Calculated properties

crystal, symmetry, case, functional, calculated energy band gap [eV], experiment
double perovskite Sr2LaBiO6, -, -, HSE, 3.47, -
tetragonal TaGaAl2, I4/mmm, -, HSE, 0.00, -
beta-TeO2, Pbca, -0.8% uniaxial strain along [001], DD-r2SCANH, 4.08, unstrained TeO2 (Pbca): optical gap 3.7 eV (optical absorption)
Mg3MoN4, P-43m, -, r²SCAN, 2.88, -
Cs2RbAg3Bi2, R-3m, -, HSE, 1.60, -
LiBiO3, R-3, -, HSE, 2.88, LiBiO3 (Pccn): optical gap 1.7 eV (diffuse reflectance)
triclinic C24H30F8N2O6, P-1, -, HSE, 5.10, -
LuGaO3, P63cm, -, DD-RSH-CAM with spin-orbit coupling, 6.01, -
monoclinic HgVBr2, P2/c, -, HSE, 2.62, -
Rb4KReO6, C2/m, -, HSE, 3.71, -
hexagonal CrMoP2, P-6m2, P-6m2 order with 19% unlike pairs, OFR2, 0.00, -
orthorhombic CsAgCdS2, Cccm, -, HSE, 3.08, "CsAgCdS2 (alloy, I4/mmm): band gap 2.42 eV (diffuse reflectance)"
hexagonal Zr2Fe12P7, P-6, -, r²SCAN, 0.00, -
Ca4Ir0.25Pd0.75O6, R-3c, random alloy, HSE, 1.62, -
monoclinic Al7P6Sb, Cm, -, DSH, 1.36, -
monoclinic Ag2Mo3O10, C2/m, -, HSE, 0.86, -
Na3Ba3As2Bi, P-62m, at 4.5 GPa, GW (G0W0 from HSE06), 1.61, -
monoclinic Ce2AuS4, C2/m, -, HSE, 1.08, -
monoclinic TaRh, P21/m, -, r²SCAN, 0.00, "TaRh (phase not stated): band gap 0 eV (a metal, no gap)"
K7Ta(SO4)6, R-3, -, r²SCAN, 4.15, -
rhombohedral MgLu2GeO6, R3, -, GGA-PBEsol, 4.03, -
rhombohedral Pb4Zr3TiO12, R3c, -, HSE, 3.98, -
monoclinic Ba2CaSb2, P21/c, -, HSE, 1.91, -
triclinic Se5S3, P1, at 8 GPa, rVV10, 0.40, -
tetragonal CaFeO2, I41/amd, -, r2SCAN+U, 2.64, -
rhombohedral HfAl4C4, R-3m, -, HSE, 0.72, -
tetragonal MgTaPt2, P4/mmm, -, WC, 0.00, -
trigonal YScAg2Sn2, P3m1, -, r²SCAN, 0.00, -
Pt3Pd2Zn4, P-3m1, "(10-10) surface, 11.1 Å film", GGA-PBEsol, 0.00, -
cubic Rh2CuGe, Fm-3m, -, DFT-LDA, 0.00, -
tetragonal AlHf2NbO8, I-4m2, -2.4% biaxial strain in the (001) plane, DD-RSH-CAM, 5.14, -
PdAu4In, -, "(100)-oriented slab, about 9 Å thick (on the ordered crystal's own axes), with Ni for the outermost Au", r²SCAN, 0.00, -